According to r2SCAN, monoclinic AsPO5 (C2/c, No. 15) has an optical permittivity ε_opt of 3.28, an ionic contribution to the dielectric constant of 5.60, a n of 1.81, a double refraction of 0.075, an optical reflectivity at photon energies below E_g of 0.083 and an electronic polarizability α_e of 7.67 Å³ per formula unit.
According to r2SCAN, monoclinic BaThP2O8 (C2/c, No. 15) has an optical permittivity ε_opt of 3.15, an ionic contribution to the dielectric constant of 11.3, a n of 1.77, a double refraction of 0.099, an optical reflectivity at photon energies below E_g of 0.078 and an electronic polarizability α_e of 16.2 Å³ per formula unit.
According to HSE06, rhombohedral Co3NiO8 (R-3m, No. 166) has an optical permittivity ε_opt of 8.31, a n of 2.88, a double refraction of 1.484, an optical reflectivity at photon energies below E_g of 0.235 and an electronic polarizability α_e of 20.0 Å³ per formula unit.
According to HSE06, NaGd(SO4)2·H2O (P3221) has an optical permittivity ε_opt of 2.50, a n of 1.58, a double refraction of 0.050, an optical reflectivity at photon energies below E_g of 0.051 and an electronic polarizability α_e of 13.9 Å³ per formula unit.
According to HSE06, orthorhombic Nd2BaO4 (Pnma, No. 62) has an optical permittivity ε_opt of 3.97, a n of 1.99, a double refraction of 0.041, an optical reflectivity at photon energies below E_g of 0.110 and an electronic polarizability α_e of 14.3 Å³ per formula unit.
At the HSE06 level, triclinic SnZrSr2Si2O10 (P-1, No. 2) shows an optical permittivity ε_opt of 3.18, a lowest Γ-point optical vibrational wavenumber of 48 cm^-1 and a frequency of the highest optical mode at the Γ point (LO–TO splitting included) of 990 cm^-1.
At the r2SCAN level, Nb3Sb(PO4)6 (R3) shows an optical permittivity ε_opt of 3.53, an ionic contribution to the dielectric constant of 10.0, a n of 1.88, a double refraction of 0.042, an optical reflectivity at photon energies below E_g of 0.093 and an electronic polarizability α_e of 53.9 Å³ per formula unit.
According to r2SCAN and r2SCAN+rVV10, tetragonal AlHg2AgSe4 (I-42m, No. 121) has an optical permittivity ε_opt of 8.96, a n of 2.99, a double refraction of 0.009, an optical reflectivity at photon energies below E_g of 0.249, an electronic polarizability α_e of 36.8 Å³ per formula unit and a highest polar LO phonon frequency of 361 cm^-1.
At the HSE06 level, rhombohedral CaSrTeSe (R3m, No. 160) shows an optical permittivity ε_opt of 5.22, a n of 2.28, a double refraction of 0.005, an optical reflectivity at photon energies below E_g of 0.153 and an electronic polarizability α_e of 17.4 Å³ per formula unit.
According to r2SCANh, tetragonal Ga2Te (P42/ncm, No. 138) has an optical permittivity ε_opt of 11.53, a lowest Γ-point optical vibrational wavenumber of 53 cm^-1 and a frequency of the highest optical mode at the Γ point (LO–TO splitting included) of 304 cm^-1.
According to HSE06, beta-rhenium tetrachloride has an optical permittivity ε_opt of 4.36, a n of 2.09, a double refraction of 0.408, an optical reflectivity at photon energies below E_g of 0.124 and an electronic polarizability α_e of 15.0 Å³ per formula unit.
According to HSE06, orthorhombic Er2SiO4Se (Pbcm, No. 57) has an optical permittivity ε_opt of 4.59, a n of 2.14, a double refraction of 0.025, an optical reflectivity at photon energies below E_g of 0.132 and an electronic polarizability α_e of 14.2 Å³ per formula unit.
At the r2SCAN and PBEsol+U level, monoclinic NbGa4O8 (C2/m, No. 12) shows an optical permittivity ε_opt of 4.47, an ionic contribution to the dielectric constant of 9.15, a n of 2.11, a double refraction of 0.221, an optical reflectivity at photon energies below E_g of 0.128 and an electronic polarizability α_e of 19.1 Å³ per formula unit.
According to HSE06, triclinic AuRuP2O8 (P-1, No. 2) has an optical permittivity ε_opt of 4.43, a n of 2.10, a double refraction of 0.304, an optical reflectivity at photon energies below E_g of 0.126 and an electronic polarizability α_e of 19.5 Å³ per formula unit.
According to r2SCAN and r2SCAN+rVV10, monoclinic Tl3BSe3 (P21/m, No. 11) has an optical permittivity ε_opt of 8.76, an ionic contribution to the dielectric constant of 17.7, a n of 2.96, a double refraction of 0.320, an optical reflectivity at photon energies below E_g of 0.245 and an electronic polarizability α_e of 32.7 Å³ per formula unit.
According to r2SCAN, hexagonal GaCa3Na3P4 (P63mc, No. 186) has an optical permittivity ε_opt of 6.70, an ionic contribution to the dielectric constant of 7.70, a n of 2.59, a double refraction of 0.126, an optical reflectivity at photon energies below E_g of 0.196 and an electronic polarizability α_e of 39.8 Å³ per formula unit.
At the HSE06 level, monoclinic In2Ag2SiS6 (Cc, No. 9) shows an optical permittivity ε_opt of 5.48, a n of 2.34, a double refraction of 0.073, an optical reflectivity at photon energies below E_g of 0.161 and an electronic polarizability α_e of 36.4 Å³ per formula unit.
According to HSE06, triclinic C14H8Ag2N8 (P-1, No. 2) has an optical permittivity ε_opt of 3.29, a n of 1.81, a double refraction of 0.557, an optical reflectivity at photon energies below E_g of 0.084 and an electronic polarizability α_e of 35.8 Å³ per formula unit.
At the r2SCAN level, cubic Bi5La3O12 (I-43m, No. 217) shows an optical permittivity ε_opt of 4.70, an ionic contribution to the dielectric constant of 14.2, a n of 2.17, a double refraction of 0.000, an optical reflectivity at photon energies below E_g of 0.136 and an electronic polarizability α_e of 48.3 Å³ per formula unit.
At the HSE06 level, calcite CaCO3 (R-3c) shows an optical permittivity ε_opt of 2.52. When it is measured, the electronic permittivity is 2.63 (in the basal plane, infrared reflectance).
At the r2SCAN+U and HSE06 level, orthorhombic Co2Mg3O7 (Cmc21, No. 36) shows an optical permittivity ε_opt of 7.48, an ionic contribution to the dielectric constant of 9.00, a n of 2.74, a double refraction of 0.299, an optical reflectivity at photon energies below E_g of 0.216 and an electronic polarizability α_e of 17.9 Å³ per formula unit.
At the r2SCAN level, orthorhombic Zr2YLaO7 (Imma, No. 74) (remark: has imaginary modes) shows an optical permittivity ε_opt of 4.41, a n of 2.10, a double refraction of 0.001, an optical reflectivity at photon energies below E_g of 0.126, an electronic polarizability α_e of 19.2 Å³ per formula unit and a highest polar LO phonon frequency of 677 cm^-1.
According to HSE06, YCrO4 (I4122) has an optical permittivity ε_opt of 4.04, a n of 2.01, a double refraction of 0.216, an optical reflectivity at photon energies below E_g of 0.113 and an electronic polarizability α_e of 9.50 Å³ per formula unit.
At the HSE06 level, Sr2MoO4 (Pbca) shows an optical permittivity ε_opt of 4.72, a n of 2.17, a double refraction of 0.169, an optical reflectivity at photon energies below E_g of 0.137 and an electronic polarizability α_e of 13.4 Å³ per formula unit.